Simulation summary

Q: What does r2SCAN give for Co1 P1 Zr4(101) surface (P4/mcc, #124) (terminated by 2 Zr, with CoP beneath)?
A: The γ_surf is 1.77 J/m2.

Q: What does r2SCAN give for Ca3 Ga1 O1 (Pm-3m, #221)?
A: The cell volume per atom is 21.9 Å³/atom.

Q: What does r2SCAN+U give for Mg6ZnMnO8 (P4/mmm)?
A: The K/μ is 1.48, the longitudinal speed of sound is 8.65 km/s, the transverse elastic wave velocity v_t is 5.15 km/s, the average sound velocity is 5.71 km/s, the Debye temperature θ_D is 799 K and the κ_min is 2.3 W/m-K.

Task: estimate the r2SCAN result for K2NiF4-type Sr2CoO4(101) surface (terminated by half a layer of O, with Sr beneath).
Answer: perpendicular relaxation of the outermost oxygen atoms away from the slab's central plane -0.04 Å

Task: estimate the r2SCAN+rVV10 result for a bilayer with MoO3 on top of GaSe (remark: unreliable, as it has next to no gap).
Answer: E_b 9.49 meV/Å^2 and van der Waals gap 3.08 Å

Task: estimate the TM result for Cu3 Ti1 (Pmmn, #59).
Answer: density of states within about 0.4 eV of the Fermi energy 0.585 states/eV per atom

Task: estimate the r2SCAN result for C1 Mg1 Sc3 (Pm-3m, #221).
Answer: shear modulus 65.7 GPa, modulus of elasticity in tension 158 GPa, negative ratio of transverse to axial strain 0.20, crystal density 2.91 g/cm^3, bulk modulus of elasticity 88.0 GPa and universal anisotropy index (5G_V/G_R + K_V/K_R − 6) 0.01

Q: What does r2SCAN give for Mg1 Sc2 Si2 (P4/mbm, #127)?
A: The imaginary dielectric function ε_2 (interband only) at 3 eV is 11 and the imaginary dielectric function ε_2 (interband only) at 5 eV is 9.1.

Task: estimate the r2SCAN result for In4 La5 Zn1 (P4/mmm, #123).
Answer: magnetization 0.00 T and Fermi-level spin polarization -3 %

Q: What does HSE06 give for HoFeO3 (Pnma) (remark: 4f levels left out)?
A: The calculated VBM–CBM gap is 3.65 eV.
In the lab, it shows a band gap of 2.07 eV (orthorhombic GdFeO3-type perovskite, powder, 300 K, UV-Vis-NIR absorption).

Q: What does r2SCAN+rVV10 give for Au3 Mg1 Sb4 Sr2 (P-4m2, #115)?
A: The N(E_F) with SOC is 0.14 per eV per atom.

Q: What does r2SCAN give for O6 Sr1 Te1 Zr1 (P312, #149) (at a pressure of 9 GPa)?
A: The cell volume per atom is 13.6 Å³/atom.

Task: estimate the r2SCAN result for In1 O1 (I4/mmm, #139).
Answer: electron effective mass 0.16 mₑ

Task: estimate the r2SCAN result for Ba6Au2P (Pnnm).
Answer: ħω_p 1.47 eV, root-mean-square Fermi velocity 2.25 ×10⁵ m/s, ρ_0λ product 55.3 ×10⁻¹⁶ Ω m², minimum plasma energy ħω_p 1.25 eV, highest plasma frequency ω_p in any direction 1.71 eV and ρ_0λ along the best axis 45.7 ×10⁻¹⁶ Ω m²

Task: estimate the r2SCAN result for BaIr2Zn3 (Cmcm) (remark: metallic, and in good metals electrons carry most of the heat).
Answer: K/μ 3.98, longitudinal speed of sound 3.53 km/s, transverse elastic wave velocity v_t 1.53 km/s, average sound velocity 1.73 km/s, Debye temperature θ_D 192 K and κ_min 0.51 W/m-K

Q: What does r2SCAN give for Mn1 S6 Y3 (Cmc21, #36)?
A: The energy separation to the next valence band of the same spin is 0.01 eV.

Q: What does PBEsol give for CdZn7Te8 (P3m1)?
A: The electron effective mass is 0.08 mₑ.

Q: What does HSE06 + SOC give for the In0.125Ga0.875N/GaN heterojunction on a (0001) ZnO substrate (remark: this method failed a lab check: barrier for holes)?
A: The VBM of In0.125Ga0.875N relative to GaN is 0.056 eV.

Q: What does HSE06+D3 give for Al1 S1 (P63/mmc, #194)?
A: The calculated VBM–CBM gap is 2.47 eV.

Q: What does r2SCAN give for Al10 La1 Rh2 (Cmcm, #63)?
A: The ħω_p is 2.68 eV, the root-mean-square Fermi velocity is 3.89 ×10⁵ m/s, the ρ_0λ product is 29.4 ×10⁻¹⁶ Ω m², the minimum plasma energy ħω_p is 2.36 eV, the highest plasma frequency ω_p in any direction is 3.05 eV and the ρ_0λ along the best axis is 21.9 ×10⁻¹⁶ Ω m².

Q: What does PBEsol give for Si1 Ti2 (I4/mcm, #140) (using the Ti2Ge cell parameters)?
A: The density of states within about 0.2 eV of the Fermi energy is 0.588 states/eV per atom, the Voigt–Reuss–Hill shear modulus is 92.89 GPa, the VRH Young's modulus is 223.0 GPa, the elastic stiffness c11 is 220.5 GPa, the elastic stiffness c12 is 89.65 GPa and the elastic stiffness c13 is 64.36 GPa.

Q: What does HSE06 give for a thin (001)-oriented layer of Ba1 Ca1 Sn1 (about 10 Å thick, with magnesium in place of the outermost barium)?
A: The calculated direct gap E_g,dir is 0.888 eV.

Q: What does r2SCAN+rVV10 with HSE06 band edges give for interstitial H in 2H-MoSe2 (P63/mmc) (in the growth that favours it most)?
A: The formation energy with the Fermi level at midgap is 1.63 eV.

Task: estimate the r2SCAN result for Cu2 Mg1 Se4 Ti1 (I-42m, #121).
Answer: Frohlich constant for electrons 0.476, polaron binding energy for electrons 16 meV, effective mass of the electron polaron 0.87 mₑ and average LO phonon energy 33 meV